Simulation summary

crystal  space group  case  measured  method  remark  result
BaBi(SeO3)2Cl  Cmc21  -  -  HSE06  -  calculated bandgap 5.0 eV
Ag2ZrTeO6  R-3  holes  -  HSE06+SOC  -  largest ratio of power factor to scattering time at 300 K 18 ×10¹⁰ W/(m K² s); largest ratio of power factor to scattering time at 600 K 23 ×10¹⁰ W/(m K² s); largest ratio of power factor to scattering time at 900 K 23 ×10¹⁰ W/(m K² s)
TiNbN2  P4/mmm  +1.6% isotropic strain within the (001) plane  -  HSE06  doubtful  E_strained − E_unstrained 11.80 meV/atom
C4H3KN2O4  C2/c  -  -  r²SCAN+rVV10  -  C44 4.2 GPa; C55 8.6 GPa; C66 7.7 GPa; C15 -12.1 GPa; C25 -0.2 GPa; C35 4.0 GPa
CuSeO3  P-1  -  CuSeO3 (monoclinic, P21/c): ordered moment 0.46 μB (for Cu, 1.5 K, neutron diffraction)  LDA  not the ground state  largest atomic spin magnetic moment 0.565 Bohr magnetons
TiGeO3  R-3  -  -  r²SCAN+U+rVV10  -  O 2p electron count per atom (filled states) 4.9; VBM-referenced center of mass of the occupied O 2p partial DOS -4.44 eV
LaCN2F  Cmcm  -  -  PBEsol  -  cell length a 3.832 Å; b lattice parameter 8.684 Å; c 7.758 Å; volumetric mass density 5.093 g/cm³; mean nearest-neighbour distance 1.760 Å
Mn4CoNi3  Im-3m  -  -  r2SCAN  -  magnetic moment per atom 2.4 μB per atom
Li(H2S)(SH)  C2/m  -  -  r²SCAN+rVV10 shifted to the HSE06 gap  -  n(589 nm) at 16° from c 1.69; refractive index n along [010] at λ = 589 nm 1.83; refractive index at 589 nm for light polarized at 35° to a 1.86
film of trigonal La2O2S (0001) on orthorhombic LaOS (111), lattice match 2  -  -  -  r²SCAN+rVV10 with HSE06 band edges  -  band offset VBM(La2O2S) − VBM(LaOS) -0.980 eV; band offset CBM(La2O2S) − CBM(LaOS) 0.589 eV
monoclinic AlNbO4  C2/m  antisite Nb on the Al sublattice (NbAl)  -  r²SCAN with HSE06 band edges  -  number of unpaired electrons in the +2 charge state 0.00; number of unpaired electrons in the +1 charge state 1; number of unpaired electrons in the -1 charge state 1; number of unpaired electrons in the -2 charge state 0.00
KSr2As  R-3m  -  -  r²SCAN+rVV10  the magnetic order is undecided  max. atomic moment 0.04 Bohr magnetons; saturation magnetisation μ_0M_s 0.03 T; unsigned degree of spin polarisation at EF 28 %
B19 MoRh  Pmma  -1% biaxial strain in the (100) plane  -  PBEsol  -  volume 14 Å³/atom
CaMnSn2Br8  P2/m  -  -  r²SCAN+U+rVV10  -  magnetic moment per atom 0.0 μB per atom
M'-YTaO4  -  under +3.6% shear between [010] and [001]  -  PET-OMAD-S+D3(BJ) (machine-learned potential)  -  E_strained − E_unstrained 2.935 meV/atom; shearing stress (τ) 2.193 GPa
W (111)/ML Bi2Se3 contact  -  -  -  r²SCAN+rVV10 with HSE06 band edges  the sheet didn't stay whole; this method failed a lab check: a barrier's change between two contacts, against spectra  barrier height ΦBp 1.412 eV
P-3m1 CaO2H2(0001) on P63/mmc MoTe2(0001)  -  -  -  r²SCAN+rVV10 with HSE06 band edges  -  band offset VBM(CaO2H2) − VBM(MoTe2) -1.25 eV; band offset CBM(CaO2H2) − CBM(MoTe2) 3.68 eV
AgCuGa2Se4  I-4  -  -  GW (G₀W₀@r²SCAN)  -  quasiparticle residue at the top of the valence band 0.71; QP weight at the CBM 0.78
Hf4InSiC2  P-6m2  -  -  r2SCAN  -  Vzz(C) 0.22 ×10²¹ V/m²; EFG asymmetry parameter η at the C site 0.00
Fe5GaP  P4/mmm  Mn-on-Fe substitution (MnFe) (12-fold site), 1 in every 20 substituted  -  HSE06  doubtful  substitution energy 0.4 eV
ZrCu3S4  P-43m  -  -  r2SCAN  doubtful  room-temperature resistivity 153 μΩ cm
BeZnGe2N4  I-4  4.5 GPa  -  r2SCAN  -  lowest optical phonon frequency at Γ (imaginary shown as negative) 206.2 cm^-1; mean electronic dielectric constant ε∞ 5.235; directionally averaged long-wavelength refractive index 2.288; ne − no 0.028
pyrochlore Nd2Zr2O7  -  neutral O-site vacancy (VO), 48f position, fractional coordinates 0.42, 0.12, 0.12, oxygen-rich environment  -  r2SCAN  -  energy of formation with atoms fixed at their unrelaxed positions 6.77 eV; change in total magnetic moment excluding 4f moments 0.0 Bohr magnetons
U2CoC2  I4/mmm  -  -  PBEsol  doubtful  c33 339.4 GPa